Calculated properties

In the lab, CrOCl (Pmmn) shows a thermal conductivity of 2.18 W/(m K) (single crystal, along c, 300 K, frequency-domain thermoreflectance). Within r2SCAN+U+rVV10, CrOCl [Pmmn] (evaluated at temperature T = 300 K) is found to have a lattice thermal conductivity of 28 W/(m K), an isotopically pure lattice thermal conductivity of 30 W/(m K), a lattice thermal conductivity in 100 nm grains of 15 W/(m K), a lattice thermal diffusivity of 14 mm²/s, an isochoric heat capacity of 2.07 MJ/(m³ K) and a heat capacity weighted anharmonic linewidth percent of frequency of 0.65.
Within r2SCAN+U, Cs3Ba2PuO6 [C2/m] is found to have a field gradient Vzz (Ba) of 19.1 ×10²¹ V/m², a field gradient's asymmetry (Ba) of 0.08, a quadrupole coupling size (Ba) of 109 MHz and a highest NQR line (Ba) of 54.7 MHz.